intermetallic Zr2CrCo3 (space group R-3m, #166)
functional: r2SCAN
D(E_F): 0.76 per eV per atom

CsRbMg2Cl6 (space group Fm-3m)
functional: rev-vdW-DF2
remark: doubtful
directional harmonic mean hole mass ⟨1/m_h*⟩⁻¹: 1.316 m_0

olivine LiCoAsO4
functional: r²SCAN+U
K_0: 93 GPa

intermetallic FeCo5 (space group P4/mmm, #123)
functional: r2SCAN
electric field gradient V_zz at Fe: 2.07 ×10²¹ V/m²
EFG asymmetry parameter η at the Fe site: 0.00

P-3m1 Mg3Sb2(0001) on Fd-3m Si(111)
functional: r²SCAN+rVV10
shortest nearest-neighbour distance across the interface: 2.62 Å

sodium iron sulfide (NaFeS2) (space group I-42d, #122)
functional: r2SCAN
shear modulus: 10 GPa
Young modulus: 27 GPa

intermetallic NbNiPt (space group Pma2, #28)
functional: LDA
net magnetic moment μ: 0.00 Bohr magnetons per atom

potassium lutetium oxide (KLuO2) (space group R-3m, #166)
functional: HSE06
calculated E_g: 5.38 eV

intermetallic CeSc2In3 (space group P4/mmm, #123), on the lattice of CeY2In3
functional: PBEsol+U+SOC
DOS within ~0.2 eV of E_F: 1.791 states/eV per atom
max. atomic spin moment m_s: 0.754 μB
highest atom-resolved orbital moment m_L in absolute value: 0.571 μB

NaCu3TiS4 (space group P-43m)
functional: r2SCAN
Ti–S nearest-neighbor distance: 2.25 Å
Cu–S nearest-neighbor distance: 2.38 Å
Na–S nearest-neighbor distance: 2.61 Å

CsRbIrF6 (space group P312)
functional: r2SCAN
hole effective mass along c: 44 m_0

LaMg2Ag2Sn2 (space group R-3m)
functional: r2SCAN
K_0: 65 GPa

strontium rhodium ruthenium oxide (Sr2RhRuO6) (space group R-3, #148)
functional: r2SCAN
electron effective mass m_n* (density of states): 0.94 m_0
effective DOS N_c (T = 300 K): 2.3e+19 cm⁻³
energy of the next same-spin conduction band above the lowest conduction band: 0.25 eV
separation between the spin-up and spin-down conduction band minima: 0.46 eV
m_h*: 2.0 m_0
effective hole mass for density of states calculations: 1.4 m_0

mercury zinc beryllium selenide (Hg4Zn3BeSe8) (space group P1, #1)
functional: G0W0@r²SCAN (with r²SCAN's spin-orbit coupling added)
calculated spin-orbit-corrected G0W0 minimum direct gap: 1.30 eV
calculated energy of the minimum direct gap above E_g in G₀W₀ with SO coupling: 0.00 eV

GaSnIrS2 (space group Cm)
functional: r2SCAN
remark: signs depend on the cell's orientation
NLO coefficient d11: 118 pm/V
NLO coefficient d12: 76.0 pm/V
NLO coefficient d32: -63.9 pm/V
NLO coefficient d13: 53.7 pm/V
NLO coefficient d31: -31.2 pm/V
NLO coefficient d33: -11.4 pm/V

intermetallic CoNiZnAl (space group F-43m, #216)
functional: r2SCAN
CIELAB lightness L*: 79
redness (a*): 2
CIE 1976 b* coordinate: 11
C*: 11

yttrium copper selenide (YCuSe2) (space group P2/m, #10), point defect Cu_i
functional: r²SCAN with HSE06 band edges
donor level (1+/0) above E_v: 1.58 eV
donor level (1+/0) below E_c: 0.02 eV

bixbyite In2O3 (space group Ia-3), Ti on In's site next to Zn on In's site
functional: r2SCAN
remark: the host may rearrange around Ti_In–Zn_In(+2); the host may rearrange around Zn_In(+1)
binding energy ((Ti_In–Zn_In)•• formed from Ti_In• + Zn_In•, > 0 is attractive): -0.17 eV

Na2CdGeS4 (space group I-4, #82)
functional: r²SCAN+rVV10 shifted to the HSE06 gap
direct-transition absorption onset at α = 1 × 10⁴ cm⁻¹: 3.50 eV
calculated absorption onset energy minus bandgap: 0.09 eV
direct-transition absorption onset at α = 10 × 10⁴ cm⁻¹: 4.14 eV
direct optical absorption coefficient α at λ = 589 nm: 0.00 per μm
photovoltaic efficiency limit of a 0.5 μm film from direct optical transitions: 1.2 %

lanthanum nickel palladium antimonide (La2NiPd3Sb4) (space group P-4m2, #115), 121Sb Mössbauer spectroscopy
functional: r2SCAN
mean IS (vs. InSb): 0.72 mm/s

barium aluminum tin selenide (Ba2AlSnSe5) (space group Cmc21, #36)
functional: r²SCAN+rVV10
Ba 5d PDOS at E_F (states/eV/Ba atom): 0.14
Al 3p PDOS at E_F (states/eV/Al atom): 0.062
Sn 5s PDOS at E_F (states/eV/Sn atom): 1.15
Sn 5p PDOS at E_F (states/eV/Sn atom): 0.14
Se 4p PDOS at E_F (states/eV/Se atom): 0.42

titanium tin platinum sulfide (TiSn2PtS8) (space group Cm, #8), at 4 GPa
functional: vdW-DF2
calculated E_g: 0.00 eV

L10 FePt
functional: vdW-DF3-opt2
remark: in its own antiferromagnetic order
net magnetic moment μ: 0.00 Bohr magnetons per atom
observed: net moment 1.7 μB/atom

47.1In2O3·52.9ZnO glass
functional: r²SCAN+rVV10
remark: a learned potential made the glass; this method failed its lab check; its conductivities tend to be low
vibrational thermal conductivity at 600 K in the Allen–Feldman model: 0.919 W/mK